First-principles data

- TiAsTe [Immm]: r²SCAN+rVV10 shear modulus 73 GPa, Young's modulus 173 GPa
- hexagonal Zr3Sc [P63/mmc]: DFT (r2SCAN) shear modulus 47 GPa, Young's modulus 118 GPa
- double perovskite Ba2ScNbO6 [Fm-3m]: DFT (r2SCAN) shear modulus 101 GPa, Young's modulus 250 GPa
- orthorhombic AuCuLa2 [Pmc21]: DFT (r2SCAN) shear modulus 16.9 GPa, Young's modulus 46.5 GPa, Poisson ratio 0.37, density 8.47 g/cm³, hydrostatic bulk modulus 61.5 GPa, universal anisotropy index 0.47
- trigonal TaHfN [P3m1]: DFT (r2SCAN) shear modulus 137 GPa, Young's modulus 346 GPa, Poisson ratio 0.26, density 14.5 g/cm³, hydrostatic bulk modulus 245 GPa, universal anisotropy index 0.55
- Ag2MgGeSe4 [I-4]: r²SCAN+rVV10 shear modulus 12 GPa, Young's modulus 34 GPa
- hexagonal Al3PtIr2Zr3 [P-62m]: DFT (r2SCAN) shear modulus 65.1 GPa, Young's modulus 174 GPa, Poisson ratio 0.33, density 9.87 g/cm³, hydrostatic bulk modulus 174 GPa, universal anisotropy index 1.6
- orthorhombic In2PdSr [Cmcm]: DFT (r2SCAN) shear modulus 26.2 GPa, Young's modulus 67.4 GPa, Poisson ratio 0.28, density 7.12 g/cm³, hydrostatic bulk modulus 48.4 GPa, universal anisotropy index 0.86
- hexagonal ReW5C6 [P-62m]: DFT (r2SCAN) shear modulus 313 GPa, Young's modulus 749 GPa
- cubic ScBaO3 [Pm-3m]: DFT (r2SCAN) shear modulus 50.1 GPa, Young's modulus 133 GPa, Poisson ratio 0.33, density 5.25 g/cm³, hydrostatic bulk modulus 127 GPa, universal anisotropy index 0.86
- YbPdTl [P-62m]: DFT (r2SCAN) shear modulus 26.3 GPa, Young's modulus 70.6 GPa, Poisson ratio 0.34, density 12 g/cm³, hydrostatic bulk modulus 72.6 GPa, universal anisotropy index 0.51
- cubic ZnW31 [Fm-3m]: DFT (r2SCAN) shear modulus 154 GPa, Young's modulus 397 GPa
- rhombohedral Al2Mg3Se6 [R3]: r²SCAN+rVV10 shear modulus 17.1 GPa, Young's modulus 44.6 GPa, Poisson ratio 0.30, density 3.48 g/cm³, hydrostatic bulk modulus 37.1 GPa, universal anisotropy index 0.15
- cubic Y3S3Cl [Pm-3m]: DFT (r2SCAN) shear modulus 44 GPa, Young's modulus 112 GPa
- orthorhombic CrTiB4 [Immm]: DFT (r2SCAN) shear modulus 226 GPa, Young's modulus 517 GPa, Poisson ratio 0.15, density 4.85 g/cm³, hydrostatic bulk modulus 237 GPa, universal anisotropy index 0.28
- α-sodium iridate: DFT (r2SCAN) shear modulus 54.2 GPa, Young's modulus 139 GPa, Poisson ratio 0.29, density 7.03 g/cm³, hydrostatic bulk modulus 105 GPa, universal anisotropy index 0.46 [measured: bulk modulus 100.6 GPa (single crystal, Murnaghan refit)]
- hexagonal Pd7B3 [P63mc]: DFT (r2SCAN) shear modulus 56.1 GPa, Young's modulus 153 GPa, Poisson ratio 0.36, density 10.5 g/cm³, hydrostatic bulk modulus 188 GPa, universal anisotropy index 0.16
- orthorhombic Ga2Ir2Ba [Fddd]: DFT (r2SCAN) shear modulus 35.1 GPa, Young's modulus 93.6 GPa, Poisson ratio 0.33, density 10.2 g/cm³, hydrostatic bulk modulus 88.0 GPa, universal anisotropy index 0.49
- Zr2Fe7 [C2/m]: DFT (r2SCAN) shear modulus 64 GPa
- monoclinic AuRh3Ge4 [Pm]: DFT (r2SCAN) shear modulus 70.8 GPa, Young's modulus 184 GPa, Poisson ratio 0.30, density 10.4 g/cm³, hydrostatic bulk modulus 153 GPa, universal anisotropy index 0.36
- orthorhombic lithium permanganate [Cmcm]: DFT (r2SCAN) shear modulus 23.0 GPa, Young's modulus 55.8 GPa, Poisson ratio 0.21, density 2.93 g/cm³, hydrostatic bulk modulus 29.7 GPa, universal anisotropy index 0.54
- monoclinic Ga3Ni2Sr2 [C2/m]: DFT (r2SCAN) shear modulus 35.6 GPa, Young's modulus 90.9 GPa, Poisson ratio 0.28, density 5.92 g/cm³, hydrostatic bulk modulus 66.1 GPa, universal anisotropy index 1.2
- tetragonal AlInZnSe4 [I-4]: r²SCAN+rVV10 shear modulus 22.9 GPa, Young's modulus 58.1 GPa, Poisson ratio 0.27, density 4.87 g/cm³, hydrostatic bulk modulus 41.8 GPa, universal anisotropy index 1.1
- Ca4InSi3 [Pmm2]: DFT (r2SCAN) shear modulus 37.9 GPa, Young's modulus 90.7 GPa, Poisson ratio 0.20, density 2.91 g/cm³, hydrostatic bulk modulus 50.0 GPa, universal anisotropy index 0.09
- Sr4CoTaO8 [Cmmm]: r²SCAN+U shear modulus 84.4 GPa, Young's modulus 211 GPa, Poisson ratio 0.25, density 6.34 g/cm³, hydrostatic bulk modulus 141 GPa, universal anisotropy index 0.14
- LaYMg2 [P4/mmm]: DFT (r2SCAN) shear modulus 22.0 GPa, Young's modulus 55.3 GPa, Poisson ratio 0.26, density 3.90 g/cm³, hydrostatic bulk modulus 37.9 GPa, universal anisotropy index 3.3
- monoclinic AlZnGeAs3 [Cm]: r²SCAN+rVV10 shear modulus 43 GPa, Young's modulus 108 GPa
- orthorhombic Zn4AgPdLa2 [Amm2]: DFT (r2SCAN) shear modulus 24.7 GPa, Young's modulus 66.9 GPa, Poisson ratio 0.35, density 7.73 g/cm³, hydrostatic bulk modulus 75.8 GPa, universal anisotropy index 1.5
- Sc2SeO6 [P212121]: DFT (r2SCAN) shear modulus 86 GPa, Young's modulus 221 GPa
- tetragonal La4Ba2Sb3O2 [I4/mmm]: r²SCAN+rVV10 shear modulus 29.5 GPa, Young's modulus 75.2 GPa, Poisson ratio 0.28, density 6.12 g/cm³, hydrostatic bulk modulus 55.2 GPa, universal anisotropy index 0.28
- cubic GaPtMn [F-43m]: DFT (r2SCAN) shear modulus 29 GPa, Young's modulus 81 GPa
- monoclinic BiY4Te2Se [P2/m]: r²SCAN+rVV10 shear modulus 36.2 GPa, Young's modulus 92.3 GPa, Poisson ratio 0.28, density 6.61 g/cm³, hydrostatic bulk modulus 68.5 GPa, universal anisotropy index 2.1